Calculated properties

Ti3Zn2Ga (P4/mmm)
functional: WC+SOC
D(E) averaged from about 0.2 eV below to about 0.2 eV above E<sub>F</sub>: 0.968 states/eV per atom

MgScTiS<sub>4</sub> (Pm)
functional: r²SCAN
calculated band-gap energy: 0.27 eV

ZnO (P3m1)
functional: r²SCAN
enthalpy of formation: -1.63 eV/atom
measured: ZnO (hexagonal, P63mc): formation enthalpy = -350.5 kJ/mol (298 K)

C<sub>15</sub>H<sub>16</sub>N<sub>4</sub>O<sub>2</sub> (P-1)
functional: r²SCAN+rVV10
formation energy relative to the convex hull: 168 meV/atom
cohesive energy of the solid: 4.97 eV/atom
theoretical density: 1.47 g/cm^3

ReSTe (F-43m), +2% biaxial strain in the (111) plane
functional: r²SCAN
a-axis lattice constant: 10.23 angstrom
theoretical density: 8.585 g/cm^3
average nearest-neighbor distance: 2.499 angstrom
shortest Re–X distance (X in the first shell): 2.331 angstrom
distance from Re to its farthest first-shell neighbor: 2.334 angstrom
strain component in the direction normal to (111): -1.181 %
measured: unstrained ReSTe (F-43m): a = 10.057 Å (diffraction)

In<sub>2.167</sub>Sc<sub>3.833</sub>WO<sub>12</sub> (R-3), random-alloy phase
functional: r²SCAN
⟨d<sub>NN</sub>(In–O)⟩: 2.19 angstrom
⟨d<sub>NN</sub>(Sc–O)⟩: 2.14 angstrom

C3H18ClLaNO13P3 (Cc)
functional: r²SCAN+rVV10
formation energy relative to the convex hull: 104 meV/atom
cohesive energy of the solid: 4.37 eV/atom
theoretical density: 2.38 g/cm^3

alpha-GaF<sub>3</sub>, sulfur-on-fluorine substitution
functional: r²SCAN with HSE06 band edges
remark: further charges may be stable
(1+/3+) CTL above the VBM: 2.60 eV
(1+/3+) CTL below the CBM: 5.15 eV
(0/1+) CTL above the VBM: 3.71 eV
(0/1+) CTL below the CBM: 4.04 eV
(1-/0) CTL above the VBM: 5.62 eV
(1-/0) CTL below the CBM: 2.13 eV

kesterite Cu<sub>2</sub>ZnGeTe<sub>4</sub>
functional: r²SCAN+rVV10
average volume per atom: 26.8 Å³ per atom

TiAu<sub>4</sub> (I4/m)
functional: HSE06
D(E) averaged from about 0.4 eV below to about 0.4 eV above E<sub>F</sub>: 0.478 states/eV per atom

Co<sub>3</sub>PtNi<sub>3</sub> (P6<sub>3</sub>/m)
functional: HSEsol
D(E) averaged from about 0.4 eV below to about 0.4 eV above E<sub>F</sub>: 0.391 states/eV per atom
spin polarisation in the vicinity of the Fermi level: -40.59 %
maximum local spin moment: 2.223 μB

Mg<sub>4</sub>RhPd<sub>3</sub> (R-3m)
functional: r²SCAN
perceptual lightness L*: 82
a* value: 2
CIELAB yellow-blue coordinate b*: 3
chroma (C*<sub>ab</sub>): 3

Na2RhP2 (P4/mbm)
functional: r²SCAN
sodium electric field gradient (V<sub>zz</sub>): -1.15 ×10²¹ V/m²
(V<sub>xx</sub> − V<sub>yy</sub>)/V<sub>zz</sub> at the Na site: 0.79
modulus of the sodium nuclear quadrupole coupling e²Qq/h: 2.89 MHz
highest pure quadrupole resonance frequency of sodium: 1.59 MHz
rhodium electric field gradient (V<sub>zz</sub>): 5.32 ×10²¹ V/m²
(V<sub>xx</sub> − V<sub>yy</sub>)/V<sub>zz</sub> at the Rh site: 0.00

Ho<sub>2</sub>CdGe<sub>2</sub> (P4/mbm)
functional: r²SCAN
Ho 5d PDOS at E<sub>F</sub> (states/eV/Ho atom): 0.48
Cd 4d PDOS at E<sub>F</sub> (states/eV/Cd atom): 0.013
Ge 4s PDOS at E<sub>F</sub> (states/eV/Ge atom): 0.004
Ge 4p PDOS at E<sub>F</sub> (states/eV/Ge atom): 0.14

Li2Ti3O7 (P21/m)
functional: r²SCAN+SOC
spin-splitting energy ΔE (VB): 0.00 meV
valence-band spin-splitting coefficient α: 0.00 eV Å
spin-splitting energy ΔE (CB): 0.00 meV
linear spin-splitting coefficient of the conduction band: 0.00 eV Å

Pd3Au3Al (Cmmm)
functional: r²SCAN
average volume per atom: 16.7 Å³ per atom

AgZn<sub>2</sub>InSe<sub>4</sub> (I-42m), -4.5% biaxial strain in the (001) plane, other dimensions held
functional: HSE06
remark: without LO-TO splitting
highest Γ-point phonon frequency: 251 cm^-1

SiS<sub>2</sub> (Fdd2)
functional: r²SCAN+rVV10
average volume per atom: 23.6 Å³ per atom
measured: SiS2 (I-42d): volume = 21.34 Å³/atom (diffraction)

TiTaO4 (Cmm2)
functional: r²SCAN+U
mean net atomic charge of Ti from Bader analysis: 2.12 e
mean net atomic charge of Ta from Bader analysis: 3.04 e
mean net atomic charge of O from Bader analysis: -1.29 e

Nb2FePt (P4/mmm)
functional: r²SCAN
size of the spin moment per iron atom with spin-orbit interaction included: 1.93 μB
total spin magnetization with SOC: 1.43 μB per formula unit

Ca<sub>2</sub>NiPd (Fm-3m)
functional: TPSS
average volume per atom: 20.6 Å³ per atom

SrAl (P6<sub>3</sub>/mmc)
functional: r²SCAN+rVV10
perceptual lightness L*: 77
a* value: 5
CIELAB yellow-blue coordinate b*: 8
chroma (C*<sub>ab</sub>): 9

La<sub>12</sub>AgAl<sub>3</sub> (P4/mmm)
functional: r²SCAN
enthalpy of formation: -0.17 eV/atom

Mg<sub>4</sub>Pd<sub>3</sub>Au (R-3m)
functional: r²SCAN
shortest Mg–Pd bond length: 2.72 angstrom
shortest Mg–Au bond length: 2.77 angstrom